Within HSE06 hybrid DFT, Hg3Mo2O9 in P21/m is found to have a calculated band gap of 3.68 eV.
Within r2SCAN with HSE06 band edges, a nitrogen-for-oxygen substitution (N_{O}) in SrCa5O6 in C2/m (4i site at (0.26, 0, 0.74), under the growth conditions most favorable for the defect) (remark: further charges may be stable) is found to have a midgap formation energy of 1.09 eV.
Within r2SCAN meta-GGA, TmMn6Sn6 in P6/mmm (remark: metallic, and in good metals electrons carry most of the heat) is found to have a Pugh's ratio B/G of 1.31, a speed of longitudinal sound waves of 4.04 km/s, a S-wave velocity VS of 2.48 km/s, a mean sound velocity vm of 2.74 km/s, a Debye temperature (ΘD) of 305 K and a minimal lattice thermal conductivity (k_min) of 0.70 W m-1 K-1.
epsilon-tantalum nitride in P-62m was studied in r2SCAN meta-GGA, where its plasma frequency equals 3.24 eV, its rms electron group velocity at EF equals 7.46 ×10⁵ m/s, its resistivity–mean free path product (ρλ) equals 36.3 ×10⁻¹⁶ Ω m², its lowest plasma frequency ωp equals 3.20 eV, its Drude plasma energy (maximum over directions) equals 3.26 eV and its ρλ product along the best axis equals 34.8 ×10⁻¹⁶ Ω m².
potassium iodide in Fm-3m was studied in HSE06+D3, where its ε(0) equals 4.7. Experiment gives it a static permittivity of 4.94 (at 1 MHz).
Within DFT-LDA, Ba2TiPdO6 in Fm-3m (using the Ba2ZrPdO6 cell parameters) is found to have a calculated band gap of 0.34 eV.
C12H17NS2 in P2_1 was studied in r2SCAN+rVV10 shifted to the HSE06 gap, where its static index of refraction (electronic only) equals 1.78, its electronic part of the relative permittivity (εel) equals 3.18, its refractive index at 589 nm equals 1.82, its static electronic birefringence equals 0.139, its birefringence value (Δn) at λ = 589 nm equals 0.162 and its νd equals 28.
HfNbFeSi2 in C2/m was studied in r2SCAN meta-GGA, where its slope of ln(magnetic moment) vs. ln(volume) equals 5.51 and its bulk modulus (K) equals 171 GPa.
Within r2SCAN with HSE06 band edges, an yttrium vacancy defect (Vac_{Y}) in monoclinic YAM (4e site (0.41, 0.63, 0.06)) is found to have a (3+/2+) level relative to the valence band maximum of 0.25 eV, a (3+/2+) level's depth below the conduction band minimum of 5.88 eV, a (2+/+) level relative to the valence band maximum of 0.90 eV, a (2+/+) level's depth below the conduction band minimum of 5.22 eV, a (+/0) level relative to the valence band maximum of 1.39 eV and a (+/0) level's depth below the conduction band minimum of 4.73 eV.
The (131) facet of La3SnS6 in Cmc2_1 was studied in r2SCAN+rVV10, where its specific surface energy equals 0.62 J/m².
Within r2SCAN meta-GGA, a dilute boron-for-germanium substitution (B_{Ge}) in Sc5Ge4 in Pnma (remark: with a chemical potential of -0.87 eV for the replaced atom) is found to have an enthalpy of solution from the pure element of 0.98 eV.
Within r2SCAN meta-GGA, Ta4Mo5 in I4/mmm is found to have an Im ε_inter at ħω = 0.5 eV of 80, an Im ε_inter at ħω = 0.75 eV of 66, an Im ε_inter at ħω = 1 eV of 40, an Im ε_inter at ħω = 1.25 eV of 32, an Im ε_inter at ħω = 1.5 eV of 28 and an Im ε_inter at ħω = 2 eV of 24.
TbRh2Ge2 in I4/mmm was studied in r2SCAN meta-GGA, where its one-dimensional r.m.s. amplitude of vibration of terbium atoms at 0 K equals 0.036 angstrom, its one-dimensional r.m.s. amplitude of vibration of rhodium atoms at 0 K equals 0.034 angstrom and its one-dimensional r.m.s. amplitude of vibration of germanium atoms at 0 K equals 0.037 angstrom.
FeVTe3 in P21/m was studied in r2SCAN+rVV10, where its occupation n_3d per Fe atom equals 6.6, its EF-referenced center of mass of the occupied Fe 3d partial DOS equals -3.46 eV, its occupation n_3d per V atom equals 3.9, its EF-referenced center of mass of the occupied V 3d partial DOS equals -1.84 eV, its occupation n_5s per Te atom equals 1.9 and its EF-referenced center of mass of the occupied Te 5s partial DOS equals -11.38 eV.
Mg2VO3(PO4) in Cm was studied in r2SCAN meta-GGA, where its single-crystal elastic constant C44 equals 82.3 GPa, its single-crystal elastic constant C55 equals 57.3 GPa, its single-crystal elastic constant C66 equals 46.4 GPa, its single-crystal elastic constant C15 equals 18.3 GPa, its single-crystal elastic constant C25 equals 12.6 GPa and its single-crystal elastic constant C35 equals 4.5 GPa.
Within OFR2, rock-salt HgSe in Fm-3m (started as rocksalt) is found to have an atomic volume of 23.1 Å^3/atom. Experimentally, HgSe (F-43m) has a volume of 27.98 Å³/atom (diffraction).
An oxygen-for-phosphorus substitution (O_{P}) in In7GaP8 in F-43m (16e site, x = 0.88, y = 0.88, z = 0.88, in the growth limit that most favours the defect) was studied in r2SCAN+rVV10 with HSE06 band edges, where its charge-state +1 formation energy (EF at the VB maximum) equals 0.54 eV and its charge-state 0 formation energy (EF at the VB maximum) equals 1.67 eV.
Within PBEsol+DMFT at 600 K with a fixed double counting, paramagnetic, Ni3Pd9B2 in P-3m1 (double counting: fixed, bands: pbesol, kelvin: 600) is found to have a gap in the paramagnetic DMFT spectral function of 0.0 eV, a largest screened local moment along one axis from paramagnetic DMFT of 0.80 μB and a max. local √⟨m_z²⟩ (DMFT) of 1.06 μB.
Within r2SCAN+rVV10, Rb2Na2PaSe4 in C2/m is found to have an electron effective mass of 7.50 m0.
TlHg2TcCl8 in P-1 was studied in r2SCAN+rVV10, where its modulus of the Tc atomic spin moment with SO coupling equals 1.44 μB.
A neutral barium vacancy defect (Vac_{Ba}) in BaSrMg4 in F-43m (24 atoms per supercell, pure elements as reference) was studied in PET-MAD-S 1.6 (machine-learned potential), where its defect formation energy equals 1.82 eV.
CaSn2Bi in P4/mmm was studied in r2SCAN+rVV10, where its mean Bader basin volume V_Bader of Ca equals 14.7 Å³, its mean Bader basin volume V_Bader of Sn equals 30.8 Å³ and its mean Bader basin volume V_Bader of Bi equals 34.7 Å³.
Within PBEsol, at the ground state's structure, Sr2Si5N8 in Pnma is found to have an estimated depth of the Ce³⁺ 5d level below the conduction band edge of 1.07 eV.
Within r2SCAN shifted to the HSE06 gap, BaGd2ZnO5 in Pnma is found to have a direct absorption edge (α = 1 μm⁻¹) of 5.09 eV, a calculated onset–gap separation (E_onset − E_gap) of 0.52 eV, a direct absorption edge (α = 10 μm⁻¹) of 5.74 eV, a direct contribution to the absorption coefficient at 589 nm of 0.00 per μm and an ideal solar cell efficiency for a 0.5 μm thick absorber with direct absorption only of 0.0 %.
CaPdAl6 in P4/mmm was studied in r2SCAN meta-GGA, where its compression modulus equals 81 GPa.
Within DFT (PBEsol), AgPt2Si in C2/m is found to have a ΔHf of -0.32 eV atom⁻¹.
Y2Ni2Au in Cmmm was studied in r2SCAN meta-GGA, where its occupation n_4d per Y atom equals 2.2, its EF-referenced center of mass of the occupied Y 4d partial DOS equals -2.45 eV, its occupation n_3d per Ni atom equals 8.9, its EF-referenced center of mass of the occupied Ni 3d partial DOS equals -1.89 eV, its occupation n_5d per Au atom equals 9.6 and its EF-referenced center of mass of the occupied Au 5d partial DOS equals -4.93 eV.
Within r2SCAN+rVV10, C9H13NO3 in P-1 is found to have a hole effective mass at 5° from the normal to the ab plane of 2.4 m0, a mh* at 14° from [1−10] of 4.9 m0 and a hole eff. mass (19° from a) of 13 m0.
Within PBE0-1/3, K2NaAs in F-43m is found to have a calculated band gap of 2.36 eV.
SrAgBiCl6 in P-31c was studied in r2SCAN+rVV10, where its electric field gradient Vzz at Ag equals 1.15 ×10²¹ V/m², its η of the EFG at Ag equals 0.00, its electric field gradient Vzz at Sr equals 2.53 ×10²¹ V/m², its η of the EFG at Sr equals 0.00, its absolute value of the nuclear quadrupole coupling constant of strontium equals 18.7 MHz and its position of the highest-frequency peak in the strontium NQR spectrum equals 3.11 MHz.
Within r2SCAN+U, Rb3Pb2MnF9 in P-3m1 is found to have an atomic volume of 19.4 Å^3/atom.
Within r2SCAN meta-GGA, Ba5In2Al3Sn in P-6m2 is found to have a small-sphere absorption in water over the 400–700 nm range of 15 μm²/μm³ and a small-sphere absorption in water over the 700–1350 nm range of 4.9 μm²/μm³.